Computed values

r²SCAN+rVV10 gives I4Na2Zn (I-42m) a volumetric mass density of 3.47 g/cm³ and a cohesive energy per atom of 2.44 eV per atom. PBE+D3(BJ) gives a 2D sheet of Mo2SSe3 (Pmn2_1) (2 ML) an energy of cleavage of 0.57 J m⁻². r2SCAN predicts that Eu2ZnH4Br2 (C2/c) has a highest magnetic moment on any atom of 6.74 μ_B, a magnetization of 1.02 T and a min(E_non-FM) − E_FM of 1 meV per magnetic atom. PBE gives Ir3Mo (P-6m2) a near-Fermi-level density of states (DOS, window half-width ≈ 0.2 eV) of 0.889 states/eV per atom and an average Fermi velocity of 4.524 10⁵ m/s. r²SCAN, an upper bound predicts that AlO4RbTi (C2) has an energy gain from the polar distortion of 8.3 meV/atom and a polarization switching barrier of 8.3 meV/atom. r²SCAN+rVV10 gives Br6CuRb2Rh (C2/m) a volumetric mass density of 5.05 g/cm³ and a cohesive energy per atom of 3.13 eV per atom. a hybrid's calculation of manganese's light (HSE06 ΔSCF on r²SCAN+U's structure, scaled to measurement) predicts that B2F6H2Mg (R-3) has a photon energy of Mn(II) emission of 2.28 eV. PBEsol predicts that AlAs3BGa (P3m1) ((11-20) plane strained biaxially by +2%) has a lowest ω_opt(Γ) (< 0 if imaginary) of 61.15 cm-1. PBEsol predicts that antifluorite potassium selenide has a ν (Hill average) of 0.285, a speed of sound (longitudinal, polycrystalline) of 3.516 km s⁻¹, an isotropic aggregate V_S of 1.927 km s⁻¹ and a Debye temperature (elastic) of 192.3 K. PBE+rVV10L predicts that a 2D sheet of MgP2S6Ti (C2) (1-layer) (remark: not the ground state; doubtful: it includes the strain energy of another functional's geometry) has an energy of cleavage of 0.20 J m⁻². r²SCAN+U predicts that BCrLiO3 (P-1) has a net spin moment of 0.00 μB/atom. HSE06 predicts that defect pyrochlore thallium niobate has a computed direct gap E_g^dir of 2.02 eV. r2SCAN predicts that Mg5Au5Sn7 (R3m) has a volumetric mass density of 7.94 g/cm³, a cohesive energy per atom of 3.23 eV per atom and a N(E_F) of 0.326 per eV per atom. r²SCAN with independent particles and HSE06's gap predicts that HgNbO3 (P2_1/c) has an ε_∞ (IPA) of 5.72, an Abbe value of 12.3, a polarization anisotropy of the absorption onset of 0.21 eV, a maximum theoretical power conversion efficiency (PCE) of a solar absorber layer 500 nm thick of 2.0 % and an α at λ = 589 nm of 0.00 per μm. PBEsol gives Al4Co3Ni (Im-3m) a formation energy per atom of -0.63 eV per atom. PBEsol predicts that Li2WO4 (lithium tungstate) (P-1) has a volumetric mass density of 5.84 g/cm³.